At the DFT-PBEsol level, NaSrSb (P6̄2m, #189) shows an electron effective mass of 0.16 m_e.
According to r2SCAN+D4, (PCl3)(P4O9) (R3m) has a volume of 19 Å³/atom.
At the DFT-r2SCAN level, CuPt3O4 (Pmmm) shows a density of 11.91 g/cm³, an energy above competing phases of 87 meV/atom, a cohesive energy of 4.54 eV/atom and a states at Fermi level of 0.30 per eV per atom.
According to DFT-r2SCAN, ordered Ba₀.₅Sr₀.₅YPd₂ (Pmm2, #25) has a formation energy of -0.7 eV/atom.
According to DFT-PBE, Li₂MnS₃ (C2/m, #12) has a volume of 16 Å³/atom.
According to DFT-PBE, YNiBC (P4/nmm, #129) has a magnetic moment of 0.0 μB/atom.
At the r2SCANh level, calcium zinc oxysulfide (P3m1, #156) shows a magnetic moment of 0.0 μB/atom.
According to DFT-PBEsol, MgGeSe₃ (R3̄, #148) has a bulk modulus of 62 GPa.
According to DFT-r2SCAN, Cs2BiInBr6 (I4/m) has a density of 4.34 g/cm³ and a cohesive energy of 2.76 eV/atom.
At the r2SCAN+rVV10 level, Cs2Rh3Nb3Te12 (P1) (no spin) shows a volume of 35 Å³/atom.
According to DFT-PBEsol, ZrSiC₂ (R3m, #160) (-0.8% axial strain in the [0001] direction) (remark: doubtful) has a static dielectric constant of 21.
According to DFT-r2SCAN, VB3C (Pmn21) (no spin) has a bulk modulus of 295 GPa.
At the DFT-r2SCAN level, CaNd₃ON₃ (P4/mmm, #123) shows a volume of 16 Å³/atom.
According to Tersoff (force field), carbon (Fd3̄m, #227) ((001) biaxial strain, ε = +2%) has a volume of 6 Å³/atom. In the lab, unstrained C (Fd-3m) shows a volume of 5.67 Å³/atom (293 K, diffraction).
At the a learned potential, quasi-harmonic to first order, on a structure that the potential relaxed and DFT didn't level, KMo3Te3 (P63/m) shows a mean linear thermal expansion at 300 K by a learned potential of 18.4 10⁻⁶/K, a mean Grüneisen parameter at 300 K by a learned potential of 1.04, a thermal pressure coefficient at 300 K by a learned potential of 1.58 MPa/K, a thermal expansion along a at 300 K by a learned potential of 23.9 10⁻⁶/K, a thermal expansion along b at 300 K by a learned potential of 23.9 10⁻⁶/K and a thermal expansion along c at 300 K by a learned potential of 7.3 10⁻⁶/K.
At the r2SCAN+rVV10 level, CsTlF₂ (P2₁/m, #11) shows a formation energy of -2.4 eV/atom.
According to DFT-PBE, lutetium manganite (Pnma, #62) has a density of 8.26 g/cm³, an energy above competing phases of 47 meV/atom and a cohesive energy of 6.08 eV/atom.
According to DFT-PBEsol, O3-NaScO₂ ((0001) biaxial strain, ε = +2%) has an energy relative to the unstrained cell of 8.802 meV/atom and a mean in-plane stress, positive in tension of 6.138 GPa.
According to r2SCAN+rVV10, LiMnGaAs₂ (Pmmn, #59) has a calculated least direct gap of 0.39 eV.
At the DFT-r2SCAN level, SrPdSn₃ (I4mm, #107) shows a formation energy of -0.6 eV/atom.
At the DFT-HSE06 level, chalcopyrite silver indium ditelluride shows a calculated least direct gap of 0.95 eV. Experimentally, it has a smallest direct gap of 1.12 eV (300 K, absorption).
At the DFT-PBE level, InGaAlP₃ (P3m1, #156) (+2.4% uniaxial deformation along [0001], cell otherwise fixed) shows an electron effective mass of 0.11 m_e.
According to r2SCAN+rVV10, LuUO₄ (R3̄m, #166) has a calculated band gap of 0.7 eV.
According to DFT-r2SCAN, Ra₂FeMoO₆ (P6₃mc, #186) (remark: the magnetic order is undecided) has a magnetic moment of 0.4 μB/atom.